DFT results

Calculations on LaCu2Si2 (space group I4/mmm) with PBE yield a density of states N(E) averaged over approximately E_F ± 0.2 eV of 0.291 states/eV per atom.

With LDA, we obtain for AlB2-type YB2 (at p = 3 GPa) a density of states N(E) averaged over approximately E_F ± 0.2 eV of 0.333 states/eV per atom and a mean carrier speed at the Fermi energy of 5.914 10⁵ m/s.

With LDA, we obtain for β′-TiNi2Al a density of states N(E) averaged over approximately E_F ± 0.2 eV of 0.840 states/eV per atom and a mean carrier speed at the Fermi energy of 3.104 10⁵ m/s.

Calculations on RhCuAl (space group F-43m) (on the lattice of AgCuAl) with LDA yield a density of states N(E) averaged over approximately E_F ± 0.2 eV of 0.500 states/eV per atom and a mean carrier speed at the Fermi energy of 5.339 10⁵ m/s.

Calculations on A15 Mo3Os (space group Pm-3n) with r2SCAN yield a density of states N(E) averaged over approximately E_F ± 0.2 eV of 0.966 states/eV per atom.

With LDA, we obtain for HfTaC2 (space group P-3m1) a density of states N(E) averaged over approximately E_F ± 0.2 eV of 0.291 states/eV per atom and a mean carrier speed at the Fermi energy of 6.043 10⁵ m/s.

With PBEsol, we obtain for TaTiC (space group P3m1) a density of states N(E) averaged over approximately E_F ± 0.2 eV of 0.965 states/eV per atom, a mean carrier speed at the Fermi energy of 2.715 10⁵ m/s, a directionally averaged bare plasma frequency of 4.366 eV, an ab-plane unscreened plasma frequency of 4.342 eV, a Drude plasma energy ħω_p along the c axis of 4.413 eV and a ⟨ρλ⟩ (orientational average) of 8.059 10⁻¹⁶ Ω m².

With LDA, we obtain for Heusler HfPd2Al (space group Fm-3m) a density of states N(E) averaged over approximately E_F ± 0.2 eV of 0.582 states/eV per atom and a mean carrier speed at the Fermi energy of 4.795 10⁵ m/s.

Calculations on NbGe3 (space group I4/mmm) (cell parameters taken from NbGa3) with PBEsol yield a density of states N(E) averaged over approximately E_F ± 0.2 eV of 0.685 states/eV per atom, a mean carrier speed at the Fermi energy of 5.161 10⁵ m/s, a directionally averaged bare plasma frequency of 6.513 eV, an ab-plane unscreened plasma frequency of 6.530 eV, a Drude plasma energy ħω_p along the c axis of 6.480 eV and a ⟨ρλ⟩ (orientational average) of 7.414 10⁻¹⁶ Ω m².

Calculations on hcp Hf (space group P63/mmc) with WC yield a density of states N(E) averaged over approximately E_F ± 0.2 eV of 0.799 states/eV per atom and a mean carrier speed at the Fermi energy of 3.518 10⁵ m/s.

Calculations on MoSiC2 (space group R3m) with PBEsol yield a density of states N(E) averaged over approximately E_F ± 0.2 eV of 0.395 states/eV per atom, a mean carrier speed at the Fermi energy of 3.140 10⁵ m/s, a modulus of rigidity (Hill average) of 99.18 GPa, a Young's modulus (Voigt–Reuss–Hill average) of 259.2 GPa, a C11 of 389.8 GPa and a C12 of 156.4 GPa.

With PBE, we obtain for TaW2N3 (space group P-6m2) a density of states N(E) averaged over approximately E_F ± 0.2 eV of 0.412 states/eV per atom.

Calculations on NbMoCN (space group P3m1) with PBEsol yield a density of states N(E) averaged over approximately E_F ± 0.2 eV of 0.186 states/eV per atom, a mean carrier speed at the Fermi energy of 3.703 10⁵ m/s, a modulus of rigidity (Hill average) of 229.8 GPa, a Young's modulus (Voigt–Reuss–Hill average) of 565.1 GPa, a C11 of 608.5 GPa and a C12 of 231.9 GPa.

With RPBE, we obtain for W3Ta (space group P4_2/mmc) (cell parameters taken from W3Mo) a density of states N(E) averaged over approximately E_F ± 0.2 eV of 0.604 states/eV per atom.

Calculations on fluorite-type AuIn2 (under biaxial strain of -1% in the (001) plane) with PBEsol yield a density of states N(E) averaged over approximately E_F ± 0.2 eV of 0.344 states/eV per atom, a mean carrier speed at the Fermi energy of 11.37 10⁵ m/s, a directionally averaged bare plasma frequency of 7.403 eV, an ab-plane unscreened plasma frequency of 7.294 eV, a Drude plasma energy ħω_p along the c axis of 7.615 eV and a ⟨ρλ⟩ (orientational average) of 11.10 10⁻¹⁶ Ω m².

With PBE, we obtain for rock-salt ScSe (space group Fm-3m) (-0.75% uniaxial strain along [110]) a density of states N(E) averaged over approximately E_F ± 0.2 eV of 0.638 states/eV per atom, a mean carrier speed at the Fermi energy of 6.268 10⁵ m/s, a directionally averaged bare plasma frequency of 5.835 eV, a ⟨ρλ⟩ (orientational average) of 9.646 10⁻¹⁶ Ω m², a strain energy of 0.289 meV per atom and a uniaxial tensile stress (negative in compression) of -0.562 GPa.

Calculations on RuGa (space group Pm-3m) (on the lattice of RuSi) with PBE yield a density of states N(E) averaged over approximately E_F ± 0.2 eV of 0.820 states/eV per atom and a mean carrier speed at the Fermi energy of 5.080 10⁵ m/s.

Calculations on fcc La with PBEsol yield a density of states N(E) averaged over approximately E_F ± 0.2 eV of 1.780 states/eV per atom, a mean carrier speed at the Fermi energy of 4.663 10⁵ m/s, a directionally averaged bare plasma frequency of 6.127 eV and a ⟨ρλ⟩ (orientational average) of 6.798 10⁻¹⁶ Ω m².

Experimentally, unstrained MgB2 (P6/mmm) has a plasma energy of 6.3 eV (in the basal plane, 295 K, ellipsometry and reflectivity). Calculations on hexagonal MgB2 (ε_[11-20] = -1%, uniaxial) with PBE yield a density of states N(E) averaged over approximately E_F ± 0.2 eV of 0.232 states/eV per atom, a mean carrier speed at the Fermi energy of 8.432 10⁵ m/s, a directionally averaged bare plasma frequency of 7.051 eV, a ⟨ρλ⟩ (orientational average) of 9.041 10⁻¹⁶ Ω m², a strain energy of 1.221 meV per atom and a uniaxial tensile stress (negative in compression) of -4.135 GPa.

With PBE, we obtain for B2 CoGa a density of states N(E) averaged over approximately E_F ± 0.2 eV of 0.631 states/eV per atom, a mean carrier speed at the Fermi energy of 2.651 10⁵ m/s, a modulus of rigidity (Hill average) of 66.17 GPa, a Young's modulus (Voigt–Reuss–Hill average) of 176.6 GPa, a C11 of 220.3 GPa and a C12 of 155.9 GPa.

Calculations on Na2Zn (space group I4/mcm) with PBEsol yield a density of states N(E) averaged over approximately E_F ± 0.2 eV of 0.379 states/eV per atom, a modulus of rigidity (Hill average) of 9.94 GPa, a Young's modulus (Voigt–Reuss–Hill average) of 25.12 GPa, a C11 of 23.30 GPa, a C12 of 12.66 GPa and a C13 of 9.33 GPa.

With PW91, we obtain for L10 TiGa a density of states N(E) averaged over approximately E_F ± 0.2 eV of 0.718 states/eV per atom and a mean carrier speed at the Fermi energy of 4.206 10⁵ m/s.

Calculations on PtCuAl4 (space group I422) with rSCAN yield a density of states N(E) averaged over approximately E_F ± 0.2 eV of 0.360 states/eV per atom.

Calculations on PtCu2 (space group Immm) with LDA yield a density of states N(E) averaged over approximately E_F ± 0.2 eV of 0.400 states/eV per atom and a mean carrier speed at the Fermi energy of 6.610 10⁵ m/s.

Measurements on unstrained NaFeAs (P4/nmm) find an ordered moment of 0.17 μB (for Fe). With PBE, we obtain for NaFeAs (space group P4/nmm) (under biaxial strain of -1% in the (001) plane) a density of states N(E) averaged over approximately E_F ± 0.2 eV of 0.633 states/eV per atom, a largest atomic spin magnetic moment of 1.758 μ_B, a strain energy of 1.120 meV per atom and a mean in-plane stress (negative in compression) of -0.959 GPa.

With r2SCAN, we obtain for ZrTaCu2 (space group P-6m2) a density of states N(E) averaged over approximately E_F ± 0.2 eV of 0.573 states/eV per atom, a directionally averaged bare plasma frequency of 4.156 eV, an ab-plane unscreened plasma frequency of 4.381 eV, a Drude plasma energy ħω_p along the c axis of 3.664 eV, a ⟨ρλ⟩ (orientational average) of 15.51 10⁻¹⁶ Ω m² and a product of resistivity and electron mean free path in the ab plane of 13.84 10⁻¹⁶ Ω m².

With PBEsol+SOC, we obtain for IrO2 (space group P42/mnm) (at 12 GPa) a density of states N(E) averaged over approximately E_F ± 0.2 eV of 0.434 states/eV per atom.

Calculations on a (010) film of Sn2GeSi (about 8 Å thick (on the ordered crystal's own axes), with As for the outermost Ge) with PBEsol (remark: doubtful) yield a density of states N(E) averaged over approximately E_F ± 0.2 eV of 0.509 states/eV per atom.

With r2SCAN, we obtain for HfCrCSi (space group R3m) (at p = 6 GPa) a density of states N(E) averaged over approximately E_F ± 0.2 eV of 0.444 states/eV per atom and a mean carrier speed at the Fermi energy of 2.439 10⁵ m/s.

With PBE, we obtain for RuNi (space group R-3m) a density of states N(E) averaged over approximately E_F ± 0.2 eV of 1.387 states/eV per atom and a mean carrier speed at the Fermi energy of 3.563 10⁵ m/s.

With PBE, we obtain for CuGaAl (space group Fmmm) a density of states N(E) averaged over approximately E_F ± 0.2 eV of 0.353 states/eV per atom.

Experimentally, unstrained Al (Fm-3m) has a plasma energy of 14.9 eV and a product of resistivity and mean free path of 7.6 10⁻¹⁶ Ω m² (single crystal, by Fuchs' model, residual resistivity against thickness). With RPBE, we obtain for α-Al (ε_[110] = +0.5%, uniaxial) a density of states N(E) averaged over approximately E_F ± 0.2 eV of 0.394 states/eV per atom, a mean carrier speed at the Fermi energy of 14.92 10⁵ m/s, a directionally averaged bare plasma frequency of 12.38 eV, a ⟨ρλ⟩ (orientational average) of 5.064 10⁻¹⁶ Ω m², a strain energy of 0.192 meV per atom and a uniaxial tensile stress (negative in compression) of 0.617 GPa.